Computed values

* LaBiAl2O6 in I-42m, tetragonal: DFT-PBE calculated bandgap energy 2.55 eV
* Tl2Ge2Te3 in C2, monoclinic: r2SCAN, of the electrons alone, at long wavelengths optical anisotropy Δn 1.530, refractive index n 4.860
* Gd3NiGe2 in Pnma: DFT-r2SCAN (remark: the magnetic order is undecided) total magnetic moment per atom 3.70 μ_B/atom
* Fe4Rh in I4/m, tetragonal: DFT-r2SCAN total magnetic moment per atom 2.43 μ_B/atom; vs experiment: Fe0.8Rh0.2 (alloy): saturation moment per atom = 2.42 μB
* AgNCl in Fddd, orthorhombic: DFT-HSE06 calculated minimum vertical gap between the valence and conduction bands 3.57 eV
* (110)-oriented Mg2AuCd surface in Fm-3m, cubic, film 4.7 angstroms in thickness: WC (remark: doubtful: it includes the strain energy of another functional's geometry) surface energy per unit area 0.75 J/m^2
* ordered AlAs0.5Sb0.5 in P-4m2, tetragonal, (001) in-plane biaxial strain of +1%: DFT-PBEsol mean atomic volume 26.2 Å^3/atom
* TaN in P63/mmc, hexagonal: DFT-r2SCAN minimum optical phonon frequency ω_min at the Γ point (imaginary modes negative) 121.1 cm⁻¹, phonon-induced electrical resistivity parallel to the basal plane at 300 K 30.02 μΩ·cm, phonon resistivity ρph parallel to c at T = 300 K 19.79 μΩ·cm, EPC constant λ 0.172, 300 K electron mean free path 16.33 nm; vs experiment: TaN (hexagonal): resistivity = 135 μΩ cm (293 K); TaN (phase not stated): resistivity = 135 μΩ cm (298 K)
* KVO2(SeO3) in P21/c, monoclinic: DFT-r2SCAN self-trapping energy of the electron polaron 1.08 eV, self-trapped electron level depth 2.32 eV, depth of the self-trapped electron level on V 2.32 eV
* HgCl2 in Pnma: r2SCAN+D4 mean atomic volume 27.2 Å^3/atom; vs experiment: volume = 27.37 Å³/atom (diffraction)
* Mn2Fe2Ge in I4/mmm, tetragonal: DFT-r2SCAN total magnetic moment per atom 0.00 μ_B/atom
* c-BN, (001) in-plane biaxial strain of +1%: DFT-PBEsol bulk elastic modulus 364 GPa; vs experiment: unstrained BN (cubic, F-43m): bulk modulus = 400 GPa
* Ag3CuF6 in P4/mnc, tetragonal: DFT-r2SCAN largest local moment 1.05 μ_B, saturation magnetic polarisation Js 0.00 T, energetic preference for ferromagnetism over the lowest-lying alternative ordering -29 meV per magnetic atom
* La2Os2Be5I in P-3m1, trigonal: r2SCAN+rVV10 mean atomic volume 17.9 Å^3/atom
* HfSiC2 in P3m1, trigonal, under uniaxial strain of +3% in the [1-100] direction: DFT-PBE calculated direct gap Eg,dir 1.717 eV
* K4TeSe2 in R-3m, rhombohedral: DFT-HSE06 calculated bandgap energy 2.15 eV